According to r2SCAN+rVV10, AgGaSn$_7$ (P$\bar{4}$3m) has a heat of formation of 0.08 eV per atom. According to DFT (LDA), WSiGe (P3212) has a heat of formation of -0.13 eV per atom. According to SOGGA, Ag$_2$CuIn$_2$Pt (P3m1) has a heat of formation of -0.12 eV per atom. At the revTPSS level, β-AlF$_6$K$_3$ shows a heat of formation of -3.14 eV per atom. Measurements on AlF6K3 (I41/a) find a formation enthalpy of -3326.3 kJ/mol, or -3.4475 eV/atom (298 K). According to RPA@r2SCAN, CdNbPt$_2$ (P4/mmm) has a heat of formation of -0.59 eV per atom. At the DFT (LDA) level, O$_2$Si (I4$_1$/amd) shows a heat of formation of -3.07 eV per atom. When O2Si (P3221) is measured, the formation enthalpy is -3.146 eV/atom (298.15 K, CODATA key value). According to DFT-PBEsol, B$_2$NbW$_2$ (P4/mbm) has a heat of formation of -0.40 eV per atom. According to PET-OMat-S (machine-learned potential), N$_6$Ta$_2$TiV$_3$ (P3m1) has a heat of formation of -1.23 eV per atom. At the rev-vdW-DF2 level, AsAuS$_2$ (Cm) shows a heat of formation of 0.00 eV per atom. At the DFT-r2SCAN level, Au$_4$Ca$_3$Mg (P4/mmm) shows a heat of formation of -0.76 eV per atom. According to AM05, STeTi (I2$_1$2$_1$2$_1$) (remark: doubtful: it includes the strain energy of another functional's geometry) has a heat of formation of -0.62 eV per atom. According to DFT-r2SCAN, NpO$_6$Rb$_2$Tl$_3$ (C2/m) has a heat of formation of -1.81 eV per atom. According to DFT-r2SCAN, Mn3Ga2Al2 (C2/m) has a heat of formation of -0.23 eV per atom. At the optB86b-vdW level, SSe$_3$SnZr (Cm) (remark: doubtful: it includes the strain energy of another functional's geometry) shows a heat of formation of -0.94 eV per atom. At the DFT-r2SCAN level, AgCa$_2$In (Fm$\bar{3}$m) shows a heat of formation of -0.41 eV per atom. According to r2SCAN+rVV10, MgBi2 (I4/mmm) has a heat of formation of -0.03 eV per atom. At the DFT-PBEsol level, AlGa$_3$Mg$_2$O$_8$ (Cm) shows a heat of formation of -2.33 eV per atom. According to DFT-r2SCAN, V4NbSi4 (I4/m) has a heat of formation of -0.09 eV per atom. At the DFT-r2SCAN level, As$_2$CaCu$_2$Mg (P$\bar{3}$m1) shows a heat of formation of -0.68 eV per atom. At the r2SCAN+rVV10 level, Ba3NbAs3O (Pnma) shows a heat of formation of -1.69 eV per atom. According to DFT-r2SCAN, Sc2CuSi (P21/m) has a heat of formation of -0.58 eV per atom. According to r2SCAN+U, MnO$_4$Rh (P2$_1$/c) has a heat of formation of -1.43 eV per atom. According to DFT-r2SCAN, CsK$_2$O$_4$Ta (I$\bar{4}$2m) has a heat of formation of -2.44 eV per atom. According to DFT-r2SCAN, Co$_2$Ga$_3$Hf$_3$ (Cmcm) has a heat of formation of -0.47 eV per atom. According to DFT-r2SCAN, Ba$_3$Cu$_2$Ga$_4$ (P$\bar{6}$m2) has a heat of formation of -0.36 eV per atom. According to DFT-r2SCAN, Cu$_2$Pd$_3$Zn (P$\bar{3}$m1) has a heat of formation of -0.34 eV per atom. At the DFT-r2SCAN level, NiSSe (P2$_1$3) shows a heat of formation of -0.36 eV per atom. At the DFT-r2SCAN level, BeGeLi$_3$P$_3$ (Cm) shows a heat of formation of -0.51 eV per atom. According to r2SCAN+SOC, Hf$_5$Mo$_4$ (P$\bar{3}$m1) has a heat of formation of -0.02 eV per atom. According to DFT-r2SCAN, SrHfP2 (R-3m) has a heat of formation of -1.40 eV per atom. According to r2SCAN+rVV10, BaPt2P (I41/amd) has a heat of formation of -0.99 eV per atom. According to r2SCAN+rVV10, Ca$_3$I$_8$Na$_2$ (C2/m) has a heat of formation of -1.71 eV per atom.